DFT results

Q: What does the study of doping limits (r²SCAN, against HSE06's band edges) give for Zn2PN3 in Cmc21?
A: The n-type doping limit below the conduction band minimum is 0.739 eV and the p-type doping limit above the VBM is 0.47 eV.

Task: estimate the r²SCAN result for Cr₄GaGeC₂ in P6̄m2.
Answer: theoretical density 6.54 g/cm3

Task: estimate the r²SCAN+SOC result for a (0 1 0) slab of VMoAs₄ in Cm (9.8 Å thick).
Answer: work function φ 4.66 eV

Task: estimate the r²SCAN+SOC result for InGa₂Sb₃ in Cc (remark: The undoped crystal's own electrons and holes change the coefficient by 10 μV/K or more up to 10¹⁸ per cm³ at 300 K, up to 10¹⁹ at 600 K and up to 10¹⁹ at 900 K, and the second set's often at heavier doping and lower temperature too. Those values, of which some even have their sign reversed, hang on the gap, and on giving electrons and holes the same relaxation time. r2SCAN usually makes a gap too narrow. HSE06 gives these bands a gap of 0.40 eV).
Answer: intrinsic Seebeck coefficient along the direction of highest electrical conductivity at 300 K -156 uV/K, intrinsic Seebeck coefficient along the direction of highest electrical conductivity at 600 K -112 uV/K, intrinsic Seebeck coefficient along the direction of highest electrical conductivity at 900 K -151 uV/K, undoped Seebeck coefficient along the second-best conducting direction at 300 K -162 uV/K, undoped Seebeck coefficient along the second-best conducting direction at 600 K -115 uV/K and undoped Seebeck coefficient along the second-best conducting direction at 900 K -133 uV/K

Q: What does MACE-MPA-0 (machine-learned potential) give for tetragonal perovskite PbTiO₃ (+1.5% biaxial strain parallel to (110)) (remark: doubtful: it relaxed to a cell whose proportions differ from the given one's by over 8%)?
A: The cell volume per atom is 14.8 Å^3/atom.
Experiment gives unstrained PbTiO3 (P4mm) a volume of 12.68 Å³/atom (298 K, diffraction).

Q: What does r²SCAN+rVV10 give for Ra₂Ca₂Bi₂S in I4/mmm?
A: The heat of formation is -1.51 eV per atom.

Q: What does r²SCAN+rVV10 shifted to the HSE06 gap give for C₁₇H₈Fe₂O₅ in P1̄?
A: The real part of the refractive index at 589 nm with the electric field 22° off the b axis is 1.97, the n at 589 nm along the indicatrix axis 20° from the crystallographic c axis is 2.08 and the principal refractive index at 589 nm (43° from a) is 2.29.

Task: estimate the TM result for a substitutional manganese impurity at the cobalt site (MnCo) in ScCoAl₅ in P4/mmm (substituted fraction x = 1/4).
Answer: substitution energy E_sub 1.18 eV

Task: estimate the GGA-PBEsol result for LiSr₂NTe in P4/mmm.
Answer: G_VRH 37.71 GPa, Hill Young's modulus E_H 90.47 GPa, C11 110.8 GPa, C12 22.57 GPa, C13 26.83 GPa and C33 81.08 GPa

Task: estimate the HSE result for Rb₂Li₂ZrTe₄ in C222.
Answer: calculated minimum direct band gap 2.25 eV, calculated E_gap with SO coupling 2.22 eV and calculated spin-orbit-corrected direct band-gap energy 2.22 eV

Q: What does r²SCAN give for ordered Sr₀.₅Ca₀.₅RhGe in P4mm?
A: The plasma energy ħω_p is 3.56 eV, the r.m.s. Fermi speed is 4.08 ×10⁵ m/s, the resistivity–mean free path product (ρλ) is 16.8 ×10⁻¹⁶ Ω m², the lowest free-carrier plasma energy is 3.47 eV, the ω_p,max is 3.74 eV and the product of resistivity and electron mean free path along the most favourable axis is 15.9 ×10⁻¹⁶ Ω m².

Q: What does r²SCAN give for La6Ag3Ga in P21/m?
A: The electronic density of states at the Fermi level N(E_F) is 0.83 per eV per atom.

Q: What does HSE give for ordered Mg₀.₅Zn₀.₅S in P4̄m2?
A: The calculated band gap is 3.81 eV.

Q: What does r²SCAN give for Rb₂CuBi in Cmcm (remark: without LO-TO splitting)?
A: The top zone-centre optical mode is 217 cm⁻¹.

Task: estimate the HSE result for the (10-10) surface of BaGe4O9 in P321 (ending in GeO2 over GeO2, from the bulk band edges).
Answer: surface electron affinity 4.16 eV

Q: What does HSEsol give for LaHg3Al in I4mm (-0.5% biaxial strain in the (001) plane)?
A: The DOS near E_F (about ±0.2 eV) is 0.334 states/eV per atom.